Computed values

According to r2SCAN, Sc₂MgAu₄Al (#166) (remark: metallic, and in good metals electrons carry most of the heat) has a B/G of 4.07, a P-wave velocity V_P of 3.79 km/s, a transverse elastic wave velocity v_t of 1.63 km/s, a mean sound velocity v_m of 1.84 km/s, a Debye temperature T_D of 209 K and a minimum lattice thermal conductivity of 0.57 W/(m·K). According to r2SCAN, La₂NiSiN (#11) has a ⟨ε_2^inter⟩ (800–2500 nm) of 21. According to r2SCAN, Ni₅Rh₂Pt₂ (#12) has an unsigned on-site spin magnetic moment (Ni, w/ SOC) of 0.96 Bohr magnetons, an unsigned on-site spin magnetic moment (Rh, w/ SOC) of 0.88 Bohr magnetons, an unsigned on-site spin magnetic moment (Pt, w/ SOC) of 0.38 Bohr magnetons and a net μ_spin (SOC) of 6.92 μB per formula unit. According to r2SCAN, TiCrCo (Imma) has a ⟨ε_2^inter⟩ (800–2500 nm) of 45. At the HSEsol level, Nb₃Au (#223) shows a theoretical E_gap of 0.00 eV. Measurements on it find a band gap of 0 eV (a metal, no gap). At the r2SCAN+rVV10 level, CsLa₃CBr₆ (#12) shows a zz component of the Cs electric-field-gradient tensor in its principal axis system of -1.04 ×10²¹ V/m², a η of the EFG at Cs of 0.69, a magnitude of e²qQ/h at the Cs site of 0.086 MHz, a max. NQR freq. (Cs) of 0.018 MHz, a zz component of the C electric-field-gradient tensor in its principal axis system of -1.93 ×10²¹ V/m² and a η of the EFG at C of 0.12. At the r2SCAN+U and HSE06 level, Mn₂FeGaO₆ (#1) shows a highest electromechanical coupling k² in the thickness-shear mode of 13.2 %, a maximum e_31,f of 1.63 C/m² and a maximum energy harvesting figure of merit of 17.1 GPa. At the r2SCAN level, UOsB₄ (110) (#65) (top layer 2 B, then U) shows a workfunction of 4.11 eV. According to r2SCAN, substitutional zirconium on the titanium site (next to 8 Rh and 4 Ti) in Ti₃Rh₂Au (#123) (1 in 12) has a lattice parameter a of 2.958 Å, a c-axis lattice parameter of 10.80 Å, an avg. dopant–NN distance (12 neighbors) of 2.807 Å and a lattice volume change on a per-atom basis of 1.422 %. At the LDA level, Ca₃InN (#221) shows a min. optical phonon freq. at Γ (imag. as negative) of 105.0 cm^-1. According to r2SCAN + spin-orbit coupling, magnesium fluorosulfate (MgS₂O₆F₂) (#147) has a spin splitting of the valence band of 0.00 meV, a spin-splitting parameter α of the valence band of 0.00 eV Å, a CB spin splitting of 0.00 meV and a SOC-induced spin-splitting parameter α (conduction band) of 0.00 eV Å. According to r2SCAN, Ti₁₂Pt₂Au₄C₉ (#166) has a compression modulus of 204 GPa. According to HSE06, BaCuThS₄ (#11) has a theoretical E_gap of 0.00 eV. According to r2SCAN, Ba₄Sc₃UO₁₂ (#229) has a free-carrier plasma energy without interband screening of 0.74 eV, a lowest volume plasmon energy E_p of 12.52 eV, a solar-weighted absorptance of an optically thick sample of 87 %, a light transmittance τ_v of a 10 nm layer of 95 % and a ⟨ε_2^inter⟩ (800–2500 nm) of 2.2. At the r2SCAN+rVV10 level, RbTlCu2Br4 (I222) shows an average Bader volume per Rb atom of 26.3 Å^3, an average Bader volume per Tl atom of 30.9 Å^3, an average Bader volume per Cu atom of 18.6 Å^3 and an average Bader volume per Br atom of 36.0 Å^3. According to r2SCAN, Co2Ni (Cmcm) has a volume-specific absorption cross-section σ_abs/V of a small sphere in H₂O (400–700 nm) of 10 μm²/μm³ and a volume-specific absorption cross-section σ_abs/V of a small sphere in H₂O (700–1350 nm) of 3.4 μm²/μm³.